r2SCAN+rVV10 gives BaPtAgBi2 (P4/nmm) a calculated VBM–CBM gap of 0.00 eV.

HSE06 hybrid DFT gives monoclinic CdAg2GeTe2Se2 (C2) a calculated VBM–CBM gap of 0.96 eV.

HSE06 hybrid DFT predicts that orthorhombic MgCa3Te4 (Cmmm) has a calculated VBM–CBM gap of 2.23 eV.

HSE06 hybrid DFT predicts that orthorhombic SnCdNa2S4 (Pmn21) has a calculated VBM–CBM gap of 2.77 eV.

HSE06 hybrid DFT predicts that Ba2Sr2BiSbTe (Pmc21) (remark: without spin-orbit coupling) has a calculated VBM–CBM gap of 0.41 eV.

r2SCAN+rVV10 predicts that CuZnGaSe3 (Cm) has a calculated VBM–CBM gap of 0.47 eV.

HSE06 hybrid DFT predicts that monoclinic Ga2Ge2O7 (P21/c) has a calculated VBM–CBM gap of 4.48 eV.

HSE06 hybrid DFT gives monoclinic Zn7Ag5La (C2) a calculated VBM–CBM gap of 0.00 eV.

DFT (PBEsol) gives orthorhombic NbZr3N4 (Pmm2) a calculated VBM–CBM gap of 0.00 eV.

HSE06 hybrid DFT predicts that rock-salt BaSe (Fm-3m) has a calculated VBM–CBM gap of 2.83 eV. When BaSe (Fm-3m) is measured, the band gap is 3.6 eV.

r2SCAN meta-GGA gives triclinic Ti3HfCN2 (P1) (uniaxially strained by -1.6% along [100]) a calculated VBM–CBM gap of 0.00 eV.

G0W0 with spin-orbit coupling predicts that monoclinic SbBr3Cl4 (C2/m) has a calculated VBM–CBM gap of 2.95 eV.

HSE06 with spin-orbit coupling gives chalcopyrite CuAlSe2 (I-42d) (on the r2SCAN structure) a calculated VBM–CBM gap of 2.24 eV. In the lab, CuAlSe2 (I-42d) shows a band gap of 2.65 eV.

HSE06 hybrid DFT predicts that orthorhombic ordered Rb2K4Sb0.5As0.5Bi (Imm2) (at a pressure of 1 GPa) has a calculated VBM–CBM gap of 0.59 eV.

r2SCAN+D3(BJ) gives rhombohedral In2Sr3O4Te2 (R-3m) (lattice parameters set to Sr3Bi2O4Te2 values) a calculated VBM–CBM gap of 0.00 eV.

DFT-LDA predicts that rhombohedral LaFClI (R3m) (+1.5% equibiaxial strain in (0001)) has a calculated VBM–CBM gap of 2.84 eV.

GW (G0W0 from r2SCAN) gives monoclinic ordered BaTe0.25Se0.25S0.5 (P2/m) a calculated VBM–CBM gap of 3.27 eV.

HSE06 hybrid DFT gives orthorhombic KHgC2N2I (Cmcm) a calculated VBM–CBM gap of 3.55 eV.

HSE06 hybrid DFT gives the (010) surface of HgZn2Te3 (Cc) (6.6 Å film) a calculated VBM–CBM gap of 2.11 eV.

mBJ gives orthorhombic Sn2Ga2S5 (Pna21) (with r2SCAN cell and atomic positions) a calculated VBM–CBM gap of 2.16 eV. Experiment gives Sn2Ga2S5 (orthorhombic) a band gap of 2.14 eV.

HSE06 hybrid DFT predicts that monoclinic LaAgCsCl5 (C2/c) has a calculated VBM–CBM gap of 4.88 eV.

HSE06 hybrid DFT predicts that monoclinic Al3Ni (C2/m) (uniaxially strained by -1% along [100]) (remark: doubtful: it relaxed to a cell whose proportions differ from the given one's by over 8%) has a calculated VBM–CBM gap of 0.00 eV. Experiment gives unstrained Al3Ni (Pnma) a band gap of 0 eV (metallic, no gap).

HSE06 hybrid DFT predicts that TaTe2 (Fmm2) has a calculated VBM–CBM gap of 0.21 eV. Measurements on TaTe2 (C2/m) find a band gap of 0 eV (metallic, no gap).

r2SCAN meta-GGA gives BaSr3Be4F16 (Pm) a calculated VBM–CBM gap of 8.50 eV.